Laboratory data

Task: give the experimental result for HoMnO3 (hexagonal, LuMnO3 type, P63cm, Z = 6, prepared at 1400 °C, air-quenched).
Answer: cell volume 371.8 Å³

Q: What cell volume has been measured for NaGa4 (I4/mmm, 10 atoms per cell)?
A: 201.2 Å³.

Task: give the experimental result for C4H4BrN (C2/m, 40 atoms per cell, 295 K, diffraction).
Answer: cell volume 490.8 Å³

Q: What cell volume has been measured for BaNdFe2O5 (P4/mmm, 9 atoms per cell, diffraction)?
A: 120.2 Å³.

Task: give the experimental result for CoH3CPO4 (Pna21, 40 atoms per cell, diffraction).
Answer: cell volume 472 Å³

Task: give the experimental result for AlN (P63mc, Z = 2).
Answer: cell volume 41.77 Å³

Q: What cell volume has been measured for ZnGa2O4 (spinel, Fd-3m, 56 atoms per cell)?
A: 576.6 Å³.

Q: What cell volume has been measured for Ca2Al9Pt3 (Cmcm, 56 atoms per cell, 293 K, diffraction)?
A: 946.1 Å³.

Task: give the experimental result for GeBi2Te4 (alloy, R-3m, hexagonal axes, 21 atoms per cell, 295 K).
Answer: cell volume 665.3 Å³

Q: What cell volume has been measured for CeZn11 (BaCd11 type, I41/amd, Z = 4, X-ray powder diffraction)?
A: 779.5 Å³.

Task: give the experimental result for CoTa2O6 (P42/mnm, 18 atoms per cell, powder X-ray diffraction at room temperature).
Answer: cell volume 205.7 Å³

Q: What cell volume has been measured for Rb2CrH2Cl5O (Pnma, Z = 4, 295 K, diffraction)?
A: 965.2 Å³.

Q: What cell volume has been measured for HgPSe3 (C2/c, 40 atoms per cell, diffraction)?
A: 1002 Å³.

Task: give the experimental result for Cs3Er2Br9 (R-3c, hexagonal axes, Z = 6, diffraction).
Answer: cell volume 2983 Å³

Task: give the experimental result for Cr2B3 (Cmcm, 20 atoms per cell, diffraction).
Answer: cell volume 162 Å³

Q: What cell volume has been measured for EuNi2P2 (I4/mmm, 10 atoms per cell)?
A: 146.8 Å³.

Q: What cell volume has been measured for RbAlF4 (P4/mbm, Z = 2, diffraction)?
A: 164.8 Å³.

Task: give the experimental result for Na2Te (Fm-3m, Z = 4, diffraction).
Answer: cell volume 394 Å³

Task: give the experimental result for Ba3P4O13 (P-1, Z = 2, 293 K, diffraction).
Answer: cell volume 600.7 Å³

Task: give the experimental result for Tl2NiF4 (tetragonal, I4/mmm, Z = 2, X-ray powder diffraction).
Answer: cell volume 233.4 Å³

Task: give the experimental result for NaF (NaCl type, Fm-3m, 8 atoms per cell, 298 K).
Answer: cell volume 99.38 Å³

Q: What cell volume has been measured for K3Cu2F7 (I4/mmm, Z = 2, diffraction)?
A: 354.4 Å³.

Task: give the experimental result for PbTiO3 (cubic perovskite, Pm-3m, 5 atoms per cell).
Answer: cell volume 62.1 Å³

Q: What cell volume has been measured for NaTcO4 (I41/a, Z = 4, neutron powder diffraction)?
A: 338.8 Å³.

Task: give the experimental result for Ca2SiO4 (P21/c, Z = 4, diffraction).
Answer: cell volume 344.9 Å³

Q: What cell volume has been measured for HfSn (FeSi type (B20), P213, 8 atoms per cell)?
A: 175.1 Å³.

Q: What cell volume has been measured for LiAsO3 (C2/c, Z = 8, diffraction)?
A: 472 Å³.

Task: give the experimental result for Ba3InS4Cl (I4/mcm, Z = 4, 296 K, diffraction).
Answer: cell volume 1005 Å³

Q: What cell volume has been measured for Na3Li3V2F12 (Ia-3d, 160 atoms per cell, diffraction)?
A: 1911 Å³.

Q: What cell volume has been measured for EuTiO3 (cubic perovskite, Pm-3m, Z = 1)?
A: 59.55 Å³.

Task: give the experimental result for CaNiH3 (Pm-3m, 5 atoms per cell, powder XRD).
Answer: cell volume 44.85 Å³

Task: give the experimental result for Ti3Pt (A15, Pm-3n, 8 atoms per cell).
Answer: cell volume 127.5 Å³